Simulation summary

Within SOGGA, geikielite (magnesium metatitanate) [R-3] is found to have an atomic volume of 10 A^3/atom. When it is measured, the volume is 10.26 Å³/atom (diffraction).
Within HISS+SOC, BaCaSb [I4/mmm] is found to have an atomic volume of 38 A^3/atom.